## Sc3AgAu2 (P4/mmm)
r²SCAN results
L* value: 64
a* (CIELAB colour): 17
CIELAB b* (+ yellow, − blue): 2
C* (CIELAB color): 17

## Nb3TeCl7 (P-3m1, #164)
r²SCAN+SOC results
remark: The undoped crystal's own electrons and holes change the coefficient by 10 μV/K or more up to 10¹⁸ per cm³ at 600 K and up to 10²⁰ at 900 K, and the second set's often at heavier doping and lower temperature too. Those values, of which some even have their sign reversed, hang on the gap, and on giving electrons and holes the same relaxation time. r2SCAN usually makes a gap too narrow. HSE06 gives these bands a gap of 1.57 eV; The holes are so heavy that they may hop rather than move in bands, which the calculation assumes
undoped thermopower S at 900 K with relaxation time inversely proportional to the DOS: -207 μV/K

## RhPtGe4 (C2/c)
r²SCAN results
calculated band gap in the presence of spin-orbit coupling: 0.00 eV

## tetragonal perovskite strontium hafnium oxide
HSE results
calculated smallest direct band-gap energy Eg,dir: 5.78 eV
calculated band gap in the presence of spin-orbit coupling: 5.64 eV
experimental value: SrHfO3 (Pnma): band gap 6.1 eV (film, spectroscopic ellipsometry); SrHfO3 (cubic perovskite, Pm-3m): band gap 6.1 eV

## Er3Ni6Si2 (Im-3m, #229)
r²SCAN results
remark: metallic, and in good metals electrons carry most of the heat
bulk-to-shear modulus ratio: 1.72
speed of sound (longitudinal): 5.07 km s⁻¹
transverse sound velocity: 2.90 km s⁻¹
Debye velocity: 3.22 km s⁻¹
ΘD: 391 K
minimal lattice thermal conductivity (k_min): 1.0 W/(m K)

## Sr2LaGaO5 (Fmmm, #69)
r²SCAN results
remark: without LO-TO splitting
maximum zone-center phonon frequency (no LO-TO splitting): 718 cm⁻¹

## copper(II) fluorosulfate (P-1, #2)
r²SCAN+U+rVV10 results
S quadrupolar coupling constant CQ (absolute value): 13.1 MHz
highest NQR transition frequency for S: 6.66 MHz
principal EFG component Vzz at the F site: 24.6 ×10²¹ V/m²
asymmetry parameter η of the F EFG tensor: 0.01

## KCN (Cc)
r²SCAN results
mean Bader effective charge QB of K: 0.87 e
mean Bader effective charge QB of C: 0.69 e
mean Bader effective charge QB of N: -1.57 e

## In6Ga (Pbcm, #57)
r²SCAN results
mean interband contribution to Im ε between 800 and 2500 nm: 109.3
average 700–1350 nm optical absorption per particle volume for a small spherical nanoparticle in water: 0.9 μm² per μm³
average 400–700 nm optical absorption per particle volume for a small spherical nanoparticle in water: 4.0 μm² per μm³

## ZrRhIr2 (P4/mmm, #123)
r²SCAN results
formation energy per atom: -0.8 eV per atom

## P42/mnm MgF2(101) on P-31m SrSb2O6(10-11), fit 2
r²SCAN+rVV10 with HSE06 band edges results
Ev(MgF2) - Ev(SrSb2O6): -1.46 eV
Ec(MgF2) - Ec(SrSb2O6): 3.31 eV

## MgMnCu4 (F-43m, #216)
r²SCAN results
calculated E_gap: 0.0 eV

## W2Te3Se (P-6m2, #187)
r²SCAN+rVV10 results
stiffness coefficient c11: 155 GPa
stiffness coefficient c12: 29.0 GPa
stiffness coefficient c13: 11.3 GPa
stiffness coefficient c33: 45.9 GPa
stiffness coefficient c44: 18.2 GPa

## Pb4La2O7 (P-1)
r²SCAN+rVV10 shifted to the HSE06 gap results
n at 589 nm along the indicatrix axis 11° from the crystallographic c axis: 2.33
n (λ = 589 nm, E at 33° to a): 2.38
refractive index for 589 nm light polarised at an angle of 58° to the b-axis: 2.42

## PbCrPaO6 (P312, #149)
r²SCAN results
mean Bader effective charge QB of Pb: 2.14 e
mean Bader effective charge QB of Cr: 1.89 e
mean Bader effective charge QB of Pa: 3.04 e
mean Bader effective charge QB of O: -1.18 e

## TiFe2Al5 (I4/mmm, #139)
r²SCAN results
DOS at the Fermi level: 0.47 per eV per atom

## P-4m2 InGaSb2(100) [zincblende (110)] on P42/mnm NiF2(100)
r²SCAN+rVV10 results
interface separation energy: 0.71 J m-2
minimum atom–atom distance between film and substrate: 2.09 Å
dipole potential step across the interface: -0.99 eV

## glassy SiBAlOxNy (Si:B:Al = 78:13:9, O:N = 29:71)
r²SCAN+rVV10 results
remark: a learned potential made the glass
vL: 9.02 km s⁻¹
shear sound velocity: 5.20 km s⁻¹

## GeTe(11-20) (R3m)/HgI2(001) (P4_2/nmc) interface
r²SCAN+rVV10 results
interface separation energy: 0.29 J m-2
minimum atom–atom distance between film and substrate: 3.56 Å
dipole potential step across the interface: 0.00 eV

## Ag2PbSnBr6 (R-3, #148)
r²SCAN+rVV10 results
calculated min. direct gap (incl. SOC): 1.84 eV

## TiAl3(101) (I4/mmm)/AlF3(11-20) (R-3c) interface
r²SCAN+rVV10 results
minimum atom–atom distance between film and substrate: 1.88 Å
dipole potential step across the interface: -1.69 eV

## Ho3Er3MnBi2 (P-62m)
r²SCAN results
remark: 4f moments left out
total magnetic moment per atom: 0.1 Bohr magnetons per atom

## Zn2TaN3 (Cmc2_1, #36), free holes
r²SCAN+SOC results
thermopower at room temperature for a doping level of 1e+18 cm⁻³: 621 μV/K
thermopower at room temperature for a doping level of 1e+19 cm⁻³: 424 μV/K
thermopower at room temperature for a doping level of 1e+20 cm⁻³: 235 μV/K
thermopower at room temperature for a doping level of 1e+21 cm⁻³: 78 μV/K

## BaSeO3 (R3c)
HSE results
calculated smallest direct band-gap energy Eg,dir: 4.87 eV
calculated band gap in the presence of spin-orbit coupling: 4.81 eV

## NbRu6Al5 (Immm, #71)
r²SCAN results
Nb 4d PDOS at EF (states/eV/Nb atom): 0.26
Ru 4d PDOS at EF (states/eV/Ru atom): 1.06
Al 3p PDOS at EF (states/eV/Al atom): 0.15

## ScHf2Ti6N11 (C2/m, #12)
GGA-PBEsol results
mean atomic volume: 11 Å^3/atom

## carbon dioxide phase III, +2.4% uniaxial strain along [100], other dimensions held
r²SCAN-L results
orientationally averaged effective hole mass (harmonic average): 3.550 m_e

## CaCuFeGe2 (I-4m2, #119), +2.4% biaxial strain in the (001) plane
MN15-L results
remark: not the ground state
electronic DOS in a window of about ±0.2 eV centered on the Fermi energy: 0.442 states/eV per atom
degree of spin polarisation around EF: -35.90 %
maximum atom-resolved spin moment: 3.085 μ_B

## Fe2CoPd3 (P2/m, #10)
EAM (force field) results
bulk modulus B0: 183 GPa

## AgZn14Ga (Amm2, #38)
r²SCAN results
reflectance (λ = 450 nm): 84 %
reflectance (λ = 550 nm): 82 %
reflectance (λ = 633 nm): 79 %
reflectance (λ = 650 nm): 78 %

## low-cristobalite AlPO4 (C2221)
r²SCAN results
stiffness coefficient c44: 53.5 GPa
stiffness coefficient c55: 56.0 GPa
stiffness coefficient c66: 19.6 GPa

## SrIrZn2 (R3m)
HSE12s results
remark: without LO-TO splitting
maximum zone-center phonon frequency (no LO-TO splitting): 223 cm⁻¹